compound, space group, system, method, remark, result, experiment
amorphous C80H20 at 2.340 g/cm³, -, -, r2SCAN+rVV10, a learned potential made the glass, Cahill-Pohl minimum thermal conductivity at room temperature 1.9 W m-1 K-1; high-temperature minimum thermal conductivity (Cahill model) 4.1 W m-1 K-1; speed of sound (longitudinal) 12.3 km/s; shear wave velocity 7.14 km/s, -
HfSnS4, "P2/m, monoclinic", -, r2SCAN+rVV10, -, elastic stiffness C44 9.5 GPa; elastic stiffness C55 8.8 GPa; elastic stiffness C66 42.5 GPa; elastic stiffness C15 -2.1 GPa; elastic stiffness C25 2.2 GPa; elastic stiffness C35 -0.3 GPa, -
Ba3Pd2Sn7, "Cmmm, orthorhombic", -, DFT (r2SCAN), -, formation energy from the elements -0.62 eV/atom, -
Zr6RhN, "P-1, triclinic", -, DFT (r2SCAN), -, orbital-resolved DOS at EF for Zr 4d (eV⁻¹ per Zr atom) 0.71; orbital-resolved DOS at EF for Rh 4d (eV⁻¹ per Rh atom) 0.42; orbital-resolved DOS at EF for N 2p (eV⁻¹ per N atom) 0.041, -
Sr3LaMnCrO8, Amm2, -, r2SCAN+U and HSE06, signs depend on the cell's orientation, piezoelectric modulus e15 0.21 C/m2; piezoelectric modulus e24 0.18 C/m2; piezoelectric modulus e31 0.08 C/m2; piezoelectric modulus e32 0.01 C/m2; piezoelectric modulus e33 -0.38 C/m2, -
PtTi3Te6, R-3, -, DFT (r2SCAN), -, shortest Ti–Te bond length 2.77 Å; shortest Pt–Te bond length 2.78 Å, -
La3Co2ScO9, "P-3m1, trigonal", -, r2SCAN+U, -, shortest Co–O bond length 1.85 Å; shortest Sc–O bond length 2.02 Å; shortest La–O bond length 2.63 Å, -
LaMg9Rh3, "C2/m, monoclinic", -, DFT (r2SCAN), -, "absorption cross section per particle volume (C_abs/V) for a small sphere immersed in water, 400 to 700 nm 21 μm²/μm³; absorption cross section per particle volume (C_abs/V) for a small sphere immersed in water, 700 to 1350 nm 4.9 μm²/μm³", -
Mg2SnBi, "P1, triclinic", 119Sn Mössbauer spectrum, r2SCAN+rVV10, -, mean IS (vs. CaSnO3 or SnO2) 2.11 mm/s, -
RbNiPu2Se4, "Cmcm, orthorhombic", -, r2SCAN+rVV10, -, D(EF) 0.35 per eV per atom, -
Hf9Re4Fe, P63/mmc, -, DFT (r2SCAN), -, density of states at the Fermi level with spin-orbit coupling 0.75 per eV per atom, -
orthorhombic BaNb2O6(001), "C2221, orthorhombic", "Ba2O2-terminated, with 3 O beneath, from the bulk band edges", hybrid DFT (HSE06), -, surface electron affinity (EA) 1.39 eV, -
FeCuC5N6O, I4mm, -, SevenNet-l3i5+D3(BJ) (machine-learned potential), -, wavenumber of the lowest-lying optical phonon at the Brillouin zone centre (negative if imaginary) -102.7 cm⁻¹, -
InGa3N4, Cm, electrons, r2SCAN + spin-orbit coupling, -, peak relaxation-time-normalized power factor at room temperature 1.5 ×10¹⁰ W/(m K² s); peak relaxation-time-normalized power factor at 600 K 4.1 ×10¹⁰ W/(m K² s); peak relaxation-time-normalized power factor at 900 K 7.4 ×10¹⁰ W/(m K² s), -
Ti2AlN, R3m, -, DFT (r2SCAN), -, highest phonon frequency ω_max 623 cm⁻¹; mean vibrational frequency 344 cm⁻¹; Debye temperature ΘD based on the mean phonon frequency ⟨ω⟩ 660 K; maximum phonon gap 136 cm⁻¹; zero-point energy correction 63.9 meV per atom; specific heat capacity at constant volume cV (T = 298 K) 0.574 J/g·K, "Ti2AlN (P63/mmc): Debye temperature = 730 K (polycrystal, from elastic constants, ultrasonic pulse echo)"
ramsdellite TiO2, "Pnma, orthorhombic", pressure: 20 GPa, HISS, -, theoretical band-gap energy 4.26 eV, TiO2 (TiO2(B)): band gap = 3.0 eV (n-type)
La3CuGeS7, "P63, hexagonal", at T = 300 K, DFT (r2SCAN), -, phonon thermal conductivity in the a direction inside one 100 nm grain 1.3 W m-1 K-1; b-axis lattice thermal conductivity of a single 100 nm grain 1.3 W m-1 K-1; c-axis κph within one 100 nm crystallite 2.0 W m-1 K-1, -
BaO, -, "vacancy-mediated oxygen self-diffusion, rock-salt, doubly positive", RPA+ on r2SCAN's orbitals, not checked against measurements, migration barrier for the shortest hop (3.92 Å) 1.11 eV, -
LiCaBiMoO6, "Pna21, orthorhombic", -, DFT (r2SCAN), -, self-trapping energy EST for electrons 1.04 eV; energy of the self-trapped electron level below the conduction band edge 2.15 eV; EST (electron localised on a metal or metalloid) 1.04 eV, -
molybdenite (MoS2), "P63/mmc, hexagonal", hydrogen–tungsten complex (H_i–W_Mo), DFT (r2SCAN), -, (0/+) charge transition level above the VBM 0.65 eV; (-/0) charge transition level above the VBM 0.86 eV, -
La4Sb2O, I4/mmm, -, r2SCAN+rVV10, -, Vzz(Sb) -3.62 ×10²¹ V/m²; electric field gradient asymmetry η at the antimony nucleus 0.00; Sb quadrupolar coupling magnitude 47.5 MHz; highest Sb NQR frequency 14.2 MHz; Vzz(O) 6.21 ×10²¹ V/m²; electric field gradient asymmetry η at the oxygen nucleus 0.00, -
Ba2Pt8As, Cm, -, DFT (r2SCAN), -, lattice parameter a 5.596 Å; lattice parameter b 18.28 Å; cell length c 4.264 Å, -
Mg2TeO5, C2/c, holes, HSE06 + spin-orbit coupling, -, peak relaxation-time-normalized power factor at room temperature 12 ×10¹⁰ W/(m K² s); peak relaxation-time-normalized power factor at 600 K 20 ×10¹⁰ W/(m K² s); peak relaxation-time-normalized power factor at 900 K 23 ×10¹⁰ W/(m K² s), -
Ra2PbSe3, "Immm, orthorhombic", -, r2SCAN+rVV10 shifted to the HSE06 gap, -, static index of refraction (electronic only) 2.59; ε_inf 6.70; refractive index n (λ = 589 nm) 2.92; long-wavelength Δn 0.145; optical birefringence at 589 nm 0.437; direct optical absorption onset E_onset at 1 μm⁻¹ 2.51 eV, -